Computed values

Task: estimate the r2SCAN result for the (010) surface of Zr3AlGe2Si3 [Fdd2].
Answer: surface energy γ 1.48 J m-2

Task: estimate the SevenNet-l3i5 (machine-learned potential) result for PdPt3Ag2Ga2 [I4mm].
Answer: aggregate shear-wave velocity VS 1.537 km s⁻¹ and θD^el 206.4 K

Q: What does r2SCAN give for Hf4InSiC2 [P-6m2]?
A: The real part of the dielectric constant at a wavelength of 633 nm is -1.9 and the imaginary dielectric function ε2(633 nm) is 20.

Q: What does r2SCAN+rVV10 with HSE06 band edges give for the TiN(100)/InAs(100) interface (remark: this method failed a lab check: a barrier's change between two metals on one substrate)?
A: The n-type Schottky barrier is -0.418 eV and the p-type Schottky barrier is 0.709 eV.

Task: estimate the vdW-DF2 result for Co2B [#70] (ferromagnetic).
Answer: total magnetic moment per atom 0.61 Bohr magnetons per atom
Measurements on Co2B (I4/mcm) find a saturation moment per atom of 0.5222 μB (single crystal, easy-axis spontaneous magnetization from Arrott-Belov plots).

Q: What does r2SCAN give for a (011) slab of AlRu6Si5 [#71] (Si-terminated, with Ru and Al beneath)?
A: The workfunction is 4.34 eV.

Q: What does r2SCAN give for Al4Ni5Mn [#123]?
A: The plasma energy is 5.86 eV, the rms electron group velocity at EF is 5.85 ×10⁵ m/s, the ρ0λ product is 8.95 ×10⁻¹⁶ Ω m², the lowest free-carrier plasma energy is 5.50 eV, the maximum plasma energy ħω_p is 6.03 eV and the product of resistivity and electron mean free path along the most favourable axis is 8.44 ×10⁻¹⁶ Ω m².

Task: estimate the r2SCAN result for a (100) slab of ordered Ge0.3125Si0.6875 [#8] (GeSi3-terminated, with Ge2Si2, GeSi3 and GeSi3 beneath, from the bulk band edges).
Answer: surface electron affinity (EA) 4.15 eV

Task: estimate the r2SCAN result for triclinic CaGe2O5.
Answer: per-atom electron population of the occupied Ge(4s) states 0.6, VBM-referenced center of mass of the occupied Ge 4s partial DOS -7.72 eV, per-atom electron population of the occupied Ge(4p) states 1.0, VBM-referenced center of mass of the occupied Ge 4p partial DOS -4.60 eV, per-atom electron population of the occupied O(2p) states 5.1 and VBM-referenced center of mass of the occupied O 2p partial DOS -2.56 eV

Q: What does r2SCAN give for CaNiPt2 [R-3m]?
A: The net magnetization is 0.035 T and the spin polarization P at the Fermi energy is 1 %.

Q: What does r2SCAN, quasi-harmonic to first order give for TaLaO4 [#15]?
A: The average linear CTE at room temperature (r2SCAN) is 9.9 ppm/°C, the r2SCAN-calculated mean Grüneisen constant at room temperature is 1.61, the αV BT (300 K, r²SCAN) is 3.75 MPa/K, the linear thermal expansion coefficient along the a axis at room temperature (r2SCAN) is 0.5 ppm/°C, the axial thermal expansivity along b at room temperature from r²SCAN is 16.2 ppm/°C and the axial thermal expansivity (1/c)(dc/dT) at room temperature from the r2SCAN meta-GGA is 10.4 ppm/°C.
As measured, TaLaO4 (layered perovskite) has a linear thermal expansion coefficient of 5.33 10⁻⁶/K (dilatometry).

Q: What does r2SCAN+rVV10 give for Sb on the Te site (Sb_Te) in ordered Cs1.5Rb0.5Te [#115] (site fraction 1/8)?
A: The M_tot per cell is 1 Bohr magnetons and the maximum atom-resolved spin moment is 0.695 Bohr magnetons.

Task: estimate the r2SCAN result for LaPd2CuGa2 [Cmmm].
Answer: volume per atom 17.8 Å³ per atom

Task: estimate the r2SCAN+rVV10 result for BiPtY [#216].
Answer: calculated band-gap energy 0.00 eV

Q: What does r2SCAN give for AlZn3Ba2Ge4 [#115]?
A: The bare Drude plasma energy is 4.53 eV, the unscreened plasma energy (minimum over polarisation directions) is 0.94 eV, the lowest plasmon energy is 12.45 eV, the solar energy absorption of an opaque layer is 44 %, the visible light transmittance of a 10 nm film is 20 % and the hyperbolic bandwidth is 0.70 eV.

Task: estimate the r2SCAN result for Fe2Zr3Hf2 [#12].
Answer: Hf 5d partial density of states at the Fermi level per eV per Hf atom 1.20, Zr 4d partial density of states at the Fermi level per eV per Zr atom 0.78 and Fe 3d partial density of states at the Fermi level per eV per Fe atom 0.53

Q: What does PBEsol give for TiCsSe2 [#15] (biaxial ε∥ = -3%, (100) plane)?
A: The total magnetic moment per atom is 0.25 Bohr magnetons per atom.

Q: What does r2SCAN+U give for Cr2CuO6 [#2]?
A: The elastic constant C45 is 6.3 GPa, the elastic constant C46 is -0.2 GPa and the elastic constant C56 is -6.7 GPa.

Task: estimate the HSE06+D3 result for CS2 [#62] (1.5 GPa).
Answer: minimum optical phonon frequency ω_min at the Γ point (imaginary modes negative) 30.38 cm^-1

Task: estimate the r2SCAN+rVV10 result for C24H32Lu2O22 [#2].
Answer: E(VB) − E(VB−1) 0.22 eV

Task: estimate the r2SCAN result for W2BiAgO8 [#12].
Answer: strongest IR peak position 763 cm^-1, infrared intensity IIR of the strongest IR-active phonon 2885 km/mol, sum of IR intensities 13980 km/mol and largest ωLO among the polar modes 936 cm^-1

Q: What does r2SCAN give for Ru3Zr3SiP2 [#189]?
A: The total magnetic moment per atom is 0.00 Bohr magnetons per atom.

Task: estimate the r2SCAN + spin-orbit coupling result for C18H14N4O2S [#2].
Answer: valence-band spin splitting 0.00 meV, linear spin-splitting coefficient for holes 0.00 eV Å, conduction-electron spin splitting 0.00 meV and CB spin-splitting coefficient α 0.00 eV Å

Q: What does r2SCAN+DMFT at 600 K with a fixed double counting give for NiFe4 [#87] (double counting: fixed, bands: r2scan, kelvin: 600)?
A: The share of the density of states projected onto magnetic ions at the poorer gap edge in dynamical mean-field theory (0 if there is no gap or a wide band sets it) is 0.00 % and the average long-lived magnetic moment of the Fe atoms from DMFT is 1.89 Bohr magnetons.